Experimental results

composition	unit-cell volume (experimental)
Fe2CuS3 (Pnma, Z = 4, diffraction)	448.3 Å³, or 18.68 Å³ per atom
LuPo (Fm-3m, Z = 4, diffraction)	233.6 Å³, or 29.20 Å³ per atom